Computed values

Pd2Sn3 in P-3m1, No. 164 by HSE06 => calculated electronic band gap 0.00 eV
In3Ga2Al2Sb7 in I-4m2 by HSE06 => calculated electronic band gap 0.79 eV
Nb3VC2N2 in R-3m, No. 166 by r²SCAN => calculated electronic band gap 0.00 eV
Sr2AgCuSe2F2 in P-4m2, No. 115 by HSE06 => calculated electronic band gap 2.19 eV
YPtP in P-6m2, No. 187 by HSE06 => calculated electronic band gap 0.00 eV
Cs2SrP4O12 in I-4, No. 82 by HSE06 => calculated electronic band gap 7.47 eV
Na2PaNp2Se6 in C2/m, No. 12 by HSE06 => calculated electronic band gap 2.05 eV
ThOTe in P4/nmm by HSE06 => calculated electronic band gap 0.89 eV [lab value: optical gap = 1.45 eV (at an unstated temperature, by optical absorption, on a single crystal)]
MgHg4Se2Te3 in I-4m2, No. 119 by HSE06 => calculated electronic band gap 0.23 eV
C22H36N4O12 in P-1, No. 2 by HSE06 => calculated electronic band gap 4.24 eV
SrMg3Sn2 in C2/m, No. 12 by HSE06 => calculated electronic band gap 0.00 eV
Pd2PtBi in Pmma by r²SCAN => calculated electronic band gap 0.00 eV
NaAgZn2Cl6 in C2/c, No. 15 by HSE06 => calculated electronic band gap 4.16 eV
Tl2HgUCl6 in P1, No. 1 by HSE06 => calculated electronic band gap 2.95 eV
CeMoN3 in Pnma, No. 62 by r²SCAN => calculated electronic band gap 0.00 eV
Y2Pt3PdSn2 in P3m1, No. 156 by N12 => calculated electronic band gap 0.00 eV
Ca2GaSbO6 in P2_1/c, No. 14 by HSE06 => calculated electronic band gap 4.28 eV
LuCd4O(BO3)3 in Cm, No. 8, r2SCAN-optimized structure by HSE06 with spin-orbit coupling => calculated electronic band gap 3.73 eV
BSe in P63/mmc by HSE06+D3 => calculated electronic band gap 2.13 eV
Mg5Zr4, slab cut parallel to the (101) plane, t_film ≈ 8 Å, surface ∥ parent {103}_tet, Cd replacing the outermost Mg by PBEsol => calculated electronic band gap 0.00 eV
Cs8FeAu8I16Br7 in P1, No. 1 by HSE06 => calculated electronic band gap 0.00 eV
TlFeCl3 in C2/m, No. 12 by HSE06 => calculated electronic band gap 3.70 eV
AgPd2Rh3Se8 in R3m, No. 160 by HSE06 => calculated electronic band gap 0.00 eV
ZrTi4Se10 in P-3m1, at 4 GPa by GFN1-xTB (tight binding) (remark: doubtful: it relaxed to a cell whose proportions differ from the given one's by over 8%) => calculated electronic band gap 0.00 eV